Calculated properties

monoclinic MgGe2F6 (No. 15) / a learned potential, quasi-harmonic to first order, at constant pressure, on a structure that the potential relaxed and DFT didn't / heat capacity at constant pressure at 300 K by a learned potential: 189.9 J/(mol K)
tetragonal Cu2HgSnS4 (No. 121), element: Cu / r2SCAN, harmonic / ratio of the lowest phonon gap's upper edge to its lower (1 if there is no gap) by r2SCAN: 1.54 / zero-point energy by r2SCAN: 33.1 meV per atom / vibrational entropy at 298 K by r2SCAN: 284.8 J/(mol K) / mean frequency of Cu's vibrations by r2SCAN: 109 cm⁻¹ / mean force constant of Cu by r2SCAN: 55 N/m / root-mean-square displacement of Cu along one axis at 0 K by r2SCAN: 0.055 Å
tetragonal ordered Cd0.5Zn0.5Te (No. 115) / PET-OMAD-S (machine-learned potential) / lowest optical phonon at the zone centre (negative if imaginary): 44.51 cm⁻¹ / mean linear thermal expansion coefficient at 300 K: 6.900 10⁻⁶/K / mean Grüneisen parameter at 300 K: 0.682 / heat capacity at constant pressure at 300 K: 48.62 J/(mol K) / entropy at 298.15 K: 88.30 J/(mol K)
cubic Ag (No. 225) / GGA-PBEsol / mean linear thermal expansion coefficient at 300 K: 16.80 10⁻⁶/K / mean Grüneisen parameter at 300 K: 2.447 / heat capacity at constant pressure at 300 K: 25.33 J/(mol K) / entropy at 298.15 K: 41.27 J/(mol K) [observed: linear thermal expansion coefficient = 18.9 10⁻⁶/K (298 K, CRC Handbook value), Grüneisen parameter = 2.4 (fcc, 298 K, from expansion, compressibility and heat capacity), heat capacity = 25.35 J/(mol K) (298.2 K, calorimetry), standard entropy = 10.2 cal/(mol K) (298 K, heat capacity integration)]